{"compound": "TiCuSn2", "space_group": "P4/nmm", "method": "r2SCAN meta-GGA", "E above hull [meV per atom]": 73, "cohesive energy (E_coh) [eV/atom]": 3.89, "DOS at the Fermi level [per eV per atom]": 0.66, "bare electronic specific heat coefficient γ [mJ/(mol K²)]": 6.24, "calculated density [g/cm3]": 7.77, "formation energy with SOC [eV/atom]": -0.116}
{"compound": "YBi3", "space_group": "Pmm2", "method": "r²SCAN+rVV10", "E above hull [meV per atom]": 83, "cohesive energy (E_coh) [eV/atom]": 3.48, "DOS at the Fermi level [per eV per atom]": 0.08, "bare electronic specific heat coefficient γ [mJ/(mol K²)]": 0.76, "calculated density [g/cm3]": 9.06, "formation energy with SOC [eV/atom]": -0.461}
{"compound": "MnNiPdAu", "space_group": "I-4m2", "method": "r2SCAN meta-GGA", "E above hull [meV per atom]": 97, "cohesive energy (E_coh) [eV/atom]": 4.09, "DOS at the Fermi level [per eV per atom]": 0.95, "bare electronic specific heat coefficient γ [mJ/(mol K²)]": 8.96, "calculated density [g/cm3]": 12.04, "formation energy with SOC [eV/atom]": -0.248}
{"compound": "Ti2V4Al3C3", "space_group": "C2/c", "method": "r2SCAN meta-GGA", "E above hull [meV per atom]": 0.0, "cohesive energy (E_coh) [eV/atom]": 5.81, "DOS at the Fermi level [per eV per atom]": 0.42, "bare electronic specific heat coefficient γ [mJ/(mol K²)]": 12.0, "calculated density [g/cm3]": 4.65}
{"compound": "La4Bi2SeS", "space_group": "Imma", "method": "r²SCAN+rVV10", "E above hull [meV per atom]": 44, "cohesive energy (E_coh) [eV/atom]": 5.27, "DOS at the Fermi level [per eV per atom]": 0.36, "bare electronic specific heat coefficient γ [mJ/(mol K²)]": 6.80, "calculated density [g/cm3]": 7.19, "formation energy with SOC [eV/atom]": -1.789}
{"compound": "Sr2In12Ga", "space_group": "P4/nbm", "method": "r2SCAN meta-GGA", "E above hull [meV per atom]": 10, "cohesive energy (E_coh) [eV/atom]": 2.62, "DOS at the Fermi level [per eV per atom]": 0.24, "bare electronic specific heat coefficient γ [mJ/(mol K²)]": 8.5, "calculated density [g/cm3]": 6.41}
{"compound": "calcium chromate (CaCrO4)", "space_group": "I41/amd", "system": "at p = 2.5 GPa", "method": "PET-OMAD-S (machine-learned potential)", "lowest zone-center optical phonon frequency (negative if imaginary) [cm-1]": 19.60, "average linear CTE at room temperature [ppm/°C]": 4.957, "Grüneisen γ(300 K)": 0.566, "heat capacity Cp at room temperature [J/(mol K)]": 110.10, "entropy at 298.15 K [J/(mol K)]": 119.70, "experiment": "CaCrO4 (I41/amd) at ambient pressure: linear thermal expansion coefficient 20.6 10⁻⁶/K (powder, along c, 298 to 848 K, variable-temperature X-ray diffraction), standard entropy 134 J/(mol K) (single crystal, 298 K)"}
{"compound": "Ca2ScNbO6", "space_group": "P21/c", "method": "r2SCAN meta-GGA", "heat capacity at 50 K and constant volume [J/(mol K)]": 22, "heat capacity at 100 K and constant volume [J/(mol K)]": 77, "heat capacity at 200 K and constant volume [J/(mol K)]": 158, "heat capacity at 298 K and constant volume [J/(mol K)]": 196, "heat capacity at 600 K and constant volume [J/(mol K)]": 233, "heat capacity at 1000 K and constant volume [J/(mol K)]": 243}
{"compound": "AgSeCl", "space_group": "C2/m", "method": "r²SCAN+rVV10", "E above hull [meV per atom]": 65, "cohesive energy (E_coh) [eV/atom]": 2.78, "DOS at the Fermi level [per eV per atom]": 0.24, "bare electronic specific heat coefficient γ [mJ/(mol K²)]": 1.71, "calculated density [g/cm3]": 5.31}
{"compound": "Y3NiAl3Si2", "space_group": "P-62m", "method": "r2SCAN meta-GGA", "E above hull [meV per atom]": 0.0, "cohesive energy (E_coh) [eV/atom]": 4.89, "DOS at the Fermi level [per eV per atom]": 0.40, "bare electronic specific heat coefficient γ [mJ/(mol K²)]": 8.46, "calculated density [g/cm3]": 4.54}
{"compound": "VFe2ZnN", "space_group": "P4/mmm", "method": "PBEsol+DMFT", "remark": "not the ground state", "Sommerfeld coefficient [mJ/(mol K²)]": 46.860}
{"compound": "scheelite-type potassium pertechnetate (KTcO4)", "method": "r2SCAN meta-GGA", "heat capacity at 50 K and constant volume [J/(mol K)]": 37.8, "heat capacity at 100 K and constant volume [J/(mol K)]": 68.4, "heat capacity at 200 K and constant volume [J/(mol K)]": 98.4, "heat capacity at 298 K and constant volume [J/(mol K)]": 114.0, "heat capacity at 600 K and constant volume [J/(mol K)]": 136.2, "heat capacity at 1000 K and constant volume [J/(mol K)]": 144.0, "experiment": "heat capacity 123.3 J/(mol K) (298 K)"}